Calculated properties

[DFT (r2SCAN)] Zn5Fe3 [Cmmm, No. 65]: volume = 12.8 Å³ per atom
[DFT (r2SCAN)] Pd4MnCa2As3 [P-4m2, No. 115]: volume = 18.8 Å³ per atom
[PET-OMat-S (machine-learned potential)] Sn4HgPbS2Te4 [Cm]: volume = 32.0 Å³ per atom
[DFT (r2SCAN)] ZrSbH [P-6m2, No. 187]: volume = 16.4 Å³ per atom
[SCAN+rVV10] Nb3VS8 [P-6m2] (remark: doubtful): volume = 19.0 Å³ per atom
[PET-OMat-S (machine-learned potential)] PdCo3Te8 [C2/m, No. 12], uniaxial [010] strain of +0.8%: volume = 23.8 Å³ per atom
[DFT (r2SCAN)] Al4Ir2Mn [R-3m, No. 166]: volume = 14.9 Å³ per atom
[r2SCAN+rVV10] PaKCsBr6 [P-31c, No. 163]: volume = 43.3 Å³ per atom
[PET-OMat-S (machine-learned potential)] Co2IrPtAl12 [Pm]: volume = 15.2 Å³ per atom
[DFT (r2SCAN)] MgNi2 [Pnma]: volume = 12.3 Å³ per atom [experiment: MgNi2 (P63/mmc): volume = 13.29 Å³/atom (diffraction)]
[HSE06+D3] indium(I) iodide [Cmcm, No. 63]: volume = 34.5 Å³ per atom [experiment: volume = 37.20 Å³/atom (diffraction)]
[r2SCAN+rVV10] C19H13N3 [P-1, No. 2]: volume = 10.1 Å³ per atom
[r2SCAN+D3(BJ)] Al2Mg2S3Te2 [P-3m1, No. 164], (0001) biaxial strain, ε = -1.6%: volume = 23.3 Å³ per atom
[r2SCAN+rVV10] Zr2Y5BCl12 [P-1, No. 2]: volume = 24.1 Å³ per atom
[DFT (r2SCAN)] Zr6ZnAl [P4/mmm]: volume = 20.7 Å³ per atom
[r2SCAN+rVV10] CsLiPbCl6 [P312]: volume = 32.3 Å³ per atom